First-principles data

Task: estimate the LDA result for RbLiGeF6(11-20) surface in P312 (10.4 Å film).
Answer: surface electron affinity χ 4.3 eV

Task: estimate the r2SCAN result for FeSi4P4 in P1.
Answer: dominant Raman mode frequency 312 cm-1, area % of the strongest Raman peak 10, Raman efficiency of the strongest peak 1400 ×10⁻⁹ per cm per sr, Raman efficiency summed over all modes 13000 ×10⁻⁹ per cm per sr and orientationally averaged clamped-ion permittivity 14.65

Q: What does r2SCAN give for CuNi2Se4 in Fd-3m?
A: The real dielectric function ε1(633 nm) is -1.2 and the Im(ε) at 633 nm is 16.

Task: estimate the r2SCAN result for filled skutterudite YOs4P12.
Answer: Y 4d projected DOS at the Fermi level (states/eV per Y atom) 0.086, Os 5d projected DOS at the Fermi level (states/eV per Os atom) 0.31 and P 3p projected DOS at the Fermi level (states/eV per P atom) 0.23

Q: What does r²SCAN+rVV10 give for Zr0.41Ti0.25La0.23Sr0.11O1.775 glass (remark: a learned potential made the glass)?
A: The material density is 5.143 g/cc, the E-modulus is 105.307 GPa, the average coordination number of the cations is 6.322, the mean bond distance is 2.232 Å and the formation energy E_f is -3.590 eV atom⁻¹.

Task: estimate the r²SCAN+U result for NiCoPuO6 in P-31c.
Answer: Ni-site μ_spin magnitude (incl. SOC) 1.68 μB, Pu-site μ_spin magnitude (incl. SOC) 1.24 μB and total spin magnetization with SOC 2.94 μB per formula unit

Q: What does r²SCAN with HSE06 band edges give for N on S's site in La3CuSiS7 in P63 (site 6c at 0.12 0.59 0.28, in the growth that favours it most)?
A: The formation energy at the VBM for charge state +1 is 2.74 eV, the formation energy at the VBM for charge state 0 is 2.82 eV and the formation energy at the VBM for charge state -1 is 3.47 eV.

Q: What does a dielectric-dependent hybrid with spin–orbit coupling give for the SrTiO3/NaNbO3 heterojunction, (001) orientation, at the in-plane lattice constant of KTaO3?
A: The valence band lineup (first layer measured from the second layer) is 0.118 eV, the calculated band gap of the first layer is 3.371 eV and the calculated band gap of the second layer is 3.147 eV.

Task: estimate the G0W0 with spin-orbit coupling result for TlGaTe2 in I4/mcm.
Answer: calculated VBM–CBM gap 1.2 eV
Experimentally, TlGaTe2 (I4/mcm) has a band gap of 0.84 eV (thermal gap from electrical transport).

Q: What does r²SCAN+U give for KMnHP3O10(110) surface in C2/c (terminated by a half layer of MnH, with K beneath)?
A: The specific surface energy is 0.5 J m⁻².

Task: estimate the r2SCAN result for Au8Bi2Sb in C2/m.
Answer: calculated VBM–CBM gap 0.0 eV

Task: estimate the MACE-MPA-0 (machine-learned potential) result for Zr12O3N in P312.
Answer: cell volume per atom 18 Å³ per atom

Q: What does r2SCAN give for the (100) surface of Ba4Zr3TiO12 in P4/mmm (ending in Zr3TiO8 over Ba4O4, from the bulk band edges)?
A: The surface electron affinity χ is 3.8 eV.

Task: estimate the r2SCAN result for Y6Si2Se3S in C2/m.
Answer: first-neighbor distance r(Y–Si) 2.77 Å, first-neighbor distance r(Y–S) 2.84 Å and first-neighbor distance r(Y–Se) 2.94 Å

Q: What does r2SCAN give for KBC7 in Pmmm?
A: The cell volume per atom is 13 Å³ per atom.

Task: estimate the r²SCAN+rVV10 result for Hf0.67Zr0.25Zn0.08O1.92 glass (remark: a learned potential made the glass).
Answer: cv (harmonic, 500 K) 0.366 J/g·K and cv (harmonic, 600 K) 0.377 J/g·K